First-principles data

| Crystal | Space group | Functional | Remark | Result | measured |
|---|---|---|---|---|---|
| YbCrO3 | Pnma | HSE06 | - | theoretical minimum vertical gap between the valence and conduction bands 3.60 eV; ρ 8.50 g/cm^3; E_hull (compound itself excluded from the hull) -22 meV/atom | - |
| Cr8Zn2CuGdS16 | R3m | HSE06 | - | theoretical minimum vertical gap between the valence and conduction bands 2.27 eV | - |
| V2CoO6 | C2/c | HSE06 | - | theoretical minimum vertical gap between the valence and conduction bands 3.27 eV | - |
| BaCuC2O6 | P-1 | r²SCAN | - | theoretical minimum vertical gap between the valence and conduction bands 1.78 eV | - |
| C12H14N2O7S | P-1 | HSE06 | - | theoretical minimum vertical gap between the valence and conduction bands 3.32 eV; theoretical fundamental gap including spin–orbit effects 3.31 eV | - |
| Ta2MgO6 | Pbcn | HSE06 | - | theoretical minimum vertical gap between the valence and conduction bands 5.89 eV; theoretical fundamental gap including spin–orbit effects 5.78 eV; theoretical smallest same-k valence-to-conduction gap with SOC 5.86 eV | Ta2MgO6 (P42/mnm): band gap 4.28 eV (absorption edge in optical transmission), optical gap 4.28 eV (at an unstated temperature, from the absorption edge in transmission, on a single crystal) |
| langasite-type TaAl3Sr3Si2O14 | - | HSE06 | - | theoretical minimum vertical gap between the valence and conduction bands 6.47 eV; theoretical fundamental gap including spin–orbit effects 6.39 eV; ρ 4.54 g/cm^3; E_hull (compound itself excluded from the hull) -9 meV/atom | - |
| Bi2GeTe4 | R3m | HSE06 | - | theoretical minimum vertical gap between the valence and conduction bands 0.57 eV | Bi2GeTe4 (trigonal, R-3m): band gap 0.19 eV |
| zircon-type VSmO4 | - | r²SCAN | 4f levels left out | theoretical minimum vertical gap between the valence and conduction bands 3.36 eV | - |
| V3Ni5Sb5 | C2 | HSE06 | - | theoretical minimum vertical gap between the valence and conduction bands 0.96 eV; theoretical fundamental gap including spin–orbit effects 0.60 eV; theoretical smallest same-k valence-to-conduction gap with SOC 0.94 eV | - |
| AgAlTe2 | I-42d | HSE06+D3 | - | theoretical minimum vertical gap between the valence and conduction bands 2.31 eV; ρ 5.54 g/cm^3; E_hull (compound itself excluded from the hull) -28 meV/atom | band gap 2.27 eV (chalcopyrite, 300 K) |
| Ag2PHSe4 | P1 | r²SCAN | - | theoretical minimum vertical gap between the valence and conduction bands 1.47 eV | - |
| Ga2HgSi6Se2 | R-3m | HSEsol | - | theoretical minimum vertical gap between the valence and conduction bands 1.54 eV; ρ 4.34 g/cm^3; E_hull (compound itself excluded from the hull) 31 meV/atom | - |
| Ag3TaO4 | C2/c | HSE06 | - | theoretical minimum vertical gap between the valence and conduction bands 2.46 eV; theoretical fundamental gap including spin–orbit effects 1.93 eV; theoretical smallest same-k valence-to-conduction gap with SOC 2.44 eV | - |
| C18H14ClF3O2 | P2_1 | HSE06 | - | theoretical minimum vertical gap between the valence and conduction bands 4.55 eV; theoretical fundamental gap including spin–orbit effects 4.55 eV | - |
| RbNaSeO4 | P63 | HSE06 | - | theoretical minimum vertical gap between the valence and conduction bands 5.83 eV; theoretical fundamental gap including spin–orbit effects 5.76 eV | - |
| Y3PS6 | Cmc21 | HSE06 | - | theoretical minimum vertical gap between the valence and conduction bands 2.62 eV; theoretical fundamental gap including spin–orbit effects 2.43 eV | - |
| B2OS2 | P-3m1 | HSE06 | - | theoretical minimum vertical gap between the valence and conduction bands 5.18 eV; ρ 2.34 g/cm^3 | - |
| BaPt(SO4)2 | C2/m | HSE06 | - | theoretical minimum vertical gap between the valence and conduction bands 3.80 eV; theoretical fundamental gap including spin–orbit effects 3.75 eV; theoretical smallest same-k valence-to-conduction gap with SOC 3.75 eV | - |
| GeNb2O6 | C2/c | HSE06 | - | theoretical minimum vertical gap between the valence and conduction bands 2.80 eV | - |
| AuAsF6 | F-43m | r²SCAN | - | theoretical minimum vertical gap between the valence and conduction bands 2.07 eV; theoretical fundamental gap including spin–orbit effects 0.99 eV | - |
| antiperovskite Ca3SnO | Pm-3m | HSE06 | - | theoretical minimum vertical gap between the valence and conduction bands 0.38 eV; theoretical fundamental gap including spin–orbit effects 0.24 eV; ρ 3.76 g/cm^3; E_hull (compound itself excluded from the hull) -49 meV/atom | - |
| TiZnCu2Te4 | I-4 | r²SCAN | - | theoretical minimum vertical gap between the valence and conduction bands 0.92 eV | - |
| ReTlCl6 | C2/c | HSE06 | - | theoretical minimum vertical gap between the valence and conduction bands 0.62 eV | - |